We ran r2SCAN on BaFe2H6 in P6/mmm and found that its energy above hull (E_hull) is 10 meV per atom, its cohesive energy of the solid is 3.08 eV/atom, its total DOS at the Fermi energy is 0.16 per eV per atom, its unrenormalized Sommerfeld coefficient γ0 is 3.33 mJ/(mol K²) and its density ρ is 4.57 g cm⁻³.
We ran r2SCAN on AgGa8Al6 in P-3 and found that its energy above hull (E_hull) is 122 meV per atom, its cohesive energy of the solid is 3.03 eV/atom, its total DOS at the Fermi energy is 0.30 per eV per atom, its unrenormalized Sommerfeld coefficient γ0 is 10.6 mJ/(mol K²) and its density ρ is 5.06 g cm⁻³.
When Fe7Co in Fmmm is calculated with PBEsol+DMFT, the electronic specific-heat coefficient γ is 65.768 mJ/(mol K²).
When BaNi2Si2 in C2/m is calculated with PBEsol+DMFT, the electronic specific-heat coefficient γ is 4.880 mJ/(mol K²).
We ran r²SCAN+rVV10 on CsAg4Cl7 in Immm and found that its phonon contribution to the entropy (T = 50 K) is 100 J/(mol K), its phonon contribution to the entropy (T = 100 K) is 232 J/(mol K), its phonon contribution to the entropy (T = 200 K) is 410 J/(mol K), its phonon contribution to the entropy (T = 298 K) is 523 J/(mol K), its phonon contribution to the entropy (T = 600 K) is 730 J/(mol K) and its phonon contribution to the entropy (T = 1000 K) is 881 J/(mol K).
When niobium phosphide (NbP) in Pnma is calculated with PBEsol+DMFT, the electronic specific-heat coefficient γ is 1.858 mJ/(mol K²). As measured, NbP (I41md) has a Sommerfeld coefficient of 0.15 mJ/(mol K²) (below 10 K, from the heat capacity, on a single crystal).
When InSiP3 in Pnma is calculated with r2SCAN, the Cv(50 K) is 23.5 J/(mol K), the Cv(100 K) is 53.0 J/(mol K), the Cv(200 K) is 90.5 J/(mol K), the Cv(298 K) is 106.0 J/(mol K), the Cv(600 K) is 119.5 J/(mol K) and the Cv(1000 K) is 123.0 J/(mol K).
We ran r²SCAN+rVV10 on lanthanum platinum bismuthide (LaPtBi) in P63mc and found that its energy above hull (E_hull) is 68 meV per atom, its cohesive energy of the solid is 5.38 eV/atom, its total DOS at the Fermi energy is 0.11 per eV per atom, its unrenormalized Sommerfeld coefficient γ0 is 0.81 mJ/(mol K²), its density ρ is 11.53 g cm⁻³ and its spin-orbit-corrected formation energy per atom is -1.027 eV/atom.
When Cm2SiBr2 in P-3m1 is calculated with r²SCAN+rVV10, the energy above hull (E_hull) is 8 meV per atom, the cohesive energy of the solid is 4.63 eV/atom, the total DOS at the Fermi energy is 0.12 per eV per atom, the unrenormalized Sommerfeld coefficient γ0 is 0.35 ×10⁻⁴ k_B/K per atom, the density ρ is 7.58 g cm⁻³ and the M_tot is 14 μB per formula unit.
When Y2HfSi in Pbcm is calculated with PET-OMat, harmonic, at constant volume, on a structure that the potential relaxed and DFT didn't, the lattice specific heat Cv at 298 K (harmonic phonons, ML potential) is 95.2 J/(mol K).
We ran r2SCAN on FePd3As2 in C2/m and found that its energy above hull (E_hull) is 45 meV per atom, its cohesive energy of the solid is 4.05 eV/atom, its total DOS at the Fermi energy is 0.28 per eV per atom, its unrenormalized Sommerfeld coefficient γ0 is 3.96 mJ/(mol K²) and its density ρ is 9.46 g cm⁻³.
We ran r2SCAN on Rh3Bi2S2 in I213 and found that its energy above hull (E_hull) is 24 meV per atom, its cohesive energy of the solid is 4.24 eV/atom, its total DOS at the Fermi energy is 0.57 per eV per atom, its unrenormalized Sommerfeld coefficient γ0 is 9.38 mJ/(mol K²), its density ρ is 9.33 g cm⁻³ and its spin-orbit-corrected formation energy per atom is -0.358 eV/atom.
When Zr3Ti3GaSb2 in P-62m is calculated with r2SCAN, the energy above hull (E_hull) is 0.0 meV per atom, the cohesive energy of the solid is 5.06 eV/atom, the total DOS at the Fermi energy is 0.27 per eV per atom, the unrenormalized Sommerfeld coefficient γ0 is 5.67 mJ/(mol K²), the density ρ is 6.77 g cm⁻³ and the spin-orbit-corrected formation energy per atom is -0.723 eV/atom.
We ran PET-OMAD-S (machine-learned potential) on HfRuSi in Pnma and found that its min. optical phonon freq. at Γ (imag. as negative) is 88.33 1/cm, its mean coefficient of linear thermal expansion at room temperature is 8.056 ppm/K, its Grüneisen coefficient at a temperature of 300 K is 1.857, its Cp (300 K) is 68.58 J/(mol K) and its S at 298.15 K is 89.31 J/(mol K).
When Sn4Bi2P in R-3m is calculated with r²SCAN+rVV10, the energy above hull (E_hull) is 89 meV per atom, the cohesive energy of the solid is 3.14 eV/atom, the total DOS at the Fermi energy is 0.36 per eV per atom, the unrenormalized Sommerfeld coefficient γ0 is 5.88 mJ/(mol K²), the density ρ is 7.77 g cm⁻³ and the spin-orbit-corrected formation energy per atom is 0.077 eV/atom.
We ran r2SCAN on Mg3In4Sn in C2/m and found that its energy above hull (E_hull) is 63 meV per atom, its cohesive energy of the solid is 2.33 eV/atom, its total DOS at the Fermi energy is 0.39 per eV per atom, its unrenormalized Sommerfeld coefficient γ0 is 7.36 mJ/(mol K²), its density ρ is 5.68 g cm⁻³ and its spin-orbit-corrected formation energy per atom is -0.078 eV/atom.
When NbOBr3 in P-421m is calculated with r²SCAN+rVV10, the Cv(50 K) is 47.5 J/(mol K), the Cv(100 K) is 78.5 J/(mol K), the Cv(200 K) is 103.5 J/(mol K), the Cv(298 K) is 112.5 J/(mol K), the Cv(600 K) is 121.0 J/(mol K) and the Cv(1000 K) is 123.0 J/(mol K).
We ran r2SCAN on La2InSi2 in Pbam and found that its energy above hull (E_hull) is 0.0 meV per atom, its cohesive energy of the solid is 4.69 eV/atom, its total DOS at the Fermi energy is 0.36 per eV per atom, its unrenormalized Sommerfeld coefficient γ0 is 4.25 mJ/(mol K²) and its density ρ is 5.81 g cm⁻³.
We ran r2SCAN on Cu3TaTeSe3 in R3m and found that its phonon contribution to the entropy (T = 50 K) is 41.6 J/(mol K), its phonon contribution to the entropy (T = 100 K) is 115.2 J/(mol K), its phonon contribution to the entropy (T = 200 K) is 227.2 J/(mol K), its phonon contribution to the entropy (T = 298 K) is 300.8 J/(mol K), its phonon contribution to the entropy (T = 600 K) is 436.8 J/(mol K) and its phonon contribution to the entropy (T = 1000 K) is 538.4 J/(mol K).
When Th2Mn2Si2C in C2/m is calculated with r2SCAN, the energy above hull (E_hull) is 0.0 meV per atom, the cohesive energy of the solid is 5.63 eV/atom, the total DOS at the Fermi energy is 0.57 per eV per atom, the unrenormalized Sommerfeld coefficient γ0 is 9.38 mJ/(mol K²), the density ρ is 8.44 g cm⁻³ and the spin-orbit-corrected formation energy per atom is -0.590 eV/atom.
We ran PBEsol+DMFT on MgCo2B2 (100) in I4/mmm (5.1 Å film) and found that its electronic specific-heat coefficient γ is 9.205 mJ/(mol K²).
We ran r2SCAN on Ca3Pt3Zn in Cmcm and found that its energy above hull (E_hull) is 7 meV per atom, its cohesive energy of the solid is 4.49 eV/atom, its total DOS at the Fermi energy is 0.34 per eV per atom, its unrenormalized Sommerfeld coefficient γ0 is 5.60 mJ/(mol K²), its density ρ is 8.44 g cm⁻³ and its spin-orbit-corrected formation energy per atom is -0.916 eV/atom.
When V3Rh2Ir in Ima2 is calculated with r2SCAN, the energy above hull (E_hull) is 27 meV per atom, the cohesive energy of the solid is 5.82 eV/atom, the total DOS at the Fermi energy is 0.51 per eV per atom, the unrenormalized Sommerfeld coefficient γ0 is 7.20 mJ/(mol K²), the density ρ is 11.2 g cm⁻³ and the spin-orbit-corrected formation energy per atom is -0.478 eV/atom.
We ran r2SCAN on NiPdPtIn in F-43m and found that its energy above hull (E_hull) is 108 meV per atom, its cohesive energy of the solid is 4.52 eV/atom, its total DOS at the Fermi energy is 0.61 per eV per atom, its unrenormalized Sommerfeld coefficient γ0 is 5.76 mJ/(mol K²), its density ρ is 12.97 g cm⁻³ and its spin-orbit-corrected formation energy per atom is -0.294 eV/atom.